Ba2Pd6ZnGe (C2/m) was studied in DFT (r2SCAN), where its theoretical band gap equals 0.0 eV.
Within DFT (r2SCAN), Pd$_3$BiTe (P2/m) is found to have a states at Fermi level with spin-orbit coupling of 0.61 per eV per atom.
BeCdZn$_2$S$_4$ (R3m) was studied in DFT-PBEsol, where its energy of formation equals -0.8 eV per atom.
Within hybrid DFT (HSE06), Cd substituting for Mg (site 2 of 2) in Mg3Sc9O2 (P-3m1) (1 in 6) (remark: doubtful: it includes the strain energy of another functional's geometry) is found to have a substitution energy of -0.8 eV.
Within r2SCAN+rVV10 with HSE06 band edges, Fm-3m Rh(100) on Pm-3m SrTiO3(100) (remark: this method failed a lab check: a barrier's change between two metals on one substrate) is found to have an electron barrier of 0.597 eV and a hole barrier of 2.74 eV. In experiments on Rh on SrTiO3, the Schottky barrier for electrons is 0.1 eV (n-type, in hydrogen atmosphere).
Within HSEsol, C40 tantalum disilicide is found to have a theoretical band gap of 0.0 eV. Measurements on it find a band gap of 0 eV (a metal, no gap).
Within DFT (r2SCAN), LiPdGaF6 (P-31c) is found to have a quadrupole coupling size (Ga) of 4.14 MHz, a highest NQR line (Ga) of 2.07 MHz, a field gradient Vzz (F) of 10.7 ×10²¹ V/m² and a field gradient's asymmetry (F) of 0.62.
Within DFT (r2SCAN), the 151Eu Mössbauer spectrum of EuAg5 (P6/mmm) is found to have an isomer shift against EuF3 (Eu) of -9.6 mm/s, a quadrupole coupling (Eu) of 11.03 mm/s, a field gradient Vzz (Eu) of 8.78 ×10²¹ V/m² and a field gradient's asymmetry (Eu) of 0.00.